Simulation summary

double half-Heusler Ti2FeNiSb2 [I-42d, No. 122] by HSE06 -> theoretical band gap 1.1 eV
trigonal HfPtS3Te [P3m1, No. 156], +4.5% uniaxial deformation along [0001] by HSE12s -> theoretical band gap 0.9 eV
hexagonal Li2O2 [P63/mmc] by HSE06 -> theoretical band gap 4.5 eV; vs measured: optical gap 3.0 eV (powder, 295 K, UV/Vis diffuse reflectance)
monoclinic Au2Al2SSe3 [C2, No. 5] by DD-RSH-CAM -> theoretical band gap 2.8 eV
tetragonal Zn3S2Te [I-4m2, No. 119], (001) biaxial strain, ε = +3.6% by HSE06 -> theoretical band gap 2.2 eV
monoclinic Au2Ga [P21/m, No. 11] by r2SCAN -> theoretical band gap 0.0 eV
tetragonal Fe2Co4Ga2C [I4/mmm, No. 139] by HSE06 -> theoretical band gap 0.0 eV
triclinic C24H40O2 [P-1, No. 2] by HSE06 -> theoretical band gap 5.4 eV
rhombohedral Co3Pd2 [R-3m, No. 166], ferromagnetic (11-20) planes stacked antiferromagnetically by HSE06 -> theoretical band gap 0.0 eV
tetragonal Na2ZnOTe [P4/mmm, No. 123] by r2SCAN+D3(BJ) -> theoretical band gap 0.0 eV
Zr2SiSb3 [P-4m2] by r2SCAN -> theoretical band gap 0.0 eV
YCuSe2 [C2/m] by HSE06 -> theoretical band gap 2.0 eV
tetragonal Ga3BN2P2 [P-4m2, No. 115], fixed Al3BN2P2 cell by OFR2 -> theoretical band gap 0.5 eV
monoclinic KCdAuS2 [P2/c, No. 13] by HSE06 -> theoretical band gap 3.0 eV
orthorhombic V3GaC [Cmcm, No. 63] by r2SCAN+rVV10 -> theoretical band gap 0.0 eV
triclinic W26S53 [P1, No. 1] by HSE06 -> theoretical band gap 1.7 eV
WBC [P2/m], 1 + 1 superlattice by HISS -> theoretical band gap 0.0 eV
rhombohedral sodium bismuth sulfide (NaBiS2) [R-3m, No. 166] by G0W0 with spin-orbit coupling -> theoretical band gap 1.7 eV; vs measured: NaBiS2 (alloy, Fm-3m): band gap 1.4 eV (nanostructure, optical absorption)
rhombohedral Cs4Pm3BiS8 [R-3m, No. 166] by HSE06 (remark: 4f levels left out) -> theoretical band gap 2.9 eV
orthorhombic KAlSb4 [Pnma, No. 62] by HSE06 -> theoretical band gap 0.8 eV
monoclinic Rb12GaGe4TaS18 [Cm, No. 8] by HSE06 -> theoretical band gap 1.8 eV
rhombohedral PdAlO2 [R-3m, No. 166] by HSE12 -> theoretical band gap 0.0 eV
CoWO3F2 [Cmcm] by HSE06 -> theoretical band gap 4.0 eV
tetragonal SrCoRuAs2 [I-4m2, No. 119] by r2SCAN -> theoretical band gap 0.0 eV
monoclinic NaAl2O2(PO4) [C2/c, No. 15] by HSE06 -> theoretical band gap 6.4 eV
orthorhombic SrCoRh4P2 [Immm, No. 71] by r2SCAN -> theoretical band gap 0.0 eV
tetragonal V5MnRu4(101) slab [P4/mmm, No. 123], 11.5 Å thick layer by HSE12s -> theoretical band gap 0.0 eV
chalcopyrite silver aluminum telluride, geometry from r2SCAN plus rVV10 nonlocal correlation by QSGW -> theoretical band gap 2.7 eV; vs measured: band gap 2.27 eV (chalcopyrite, direct)
orthorhombic Ba3SnCl2(001) slab [Immm, No. 71], 13.7 Å thick layer by HSE03 -> theoretical band gap 0.4 eV
ScIn3AlN5 [R3m], +3% uniaxial strain along [1-100] by DD-RSH-CAM -> theoretical band gap 1.5 eV
tetragonal Ta2Ag9Ni [P4/mmm, No. 123] by HSE06 -> theoretical band gap 0.0 eV
CsLaSTe [R3m] by HSE06 -> theoretical band gap 2.3 eV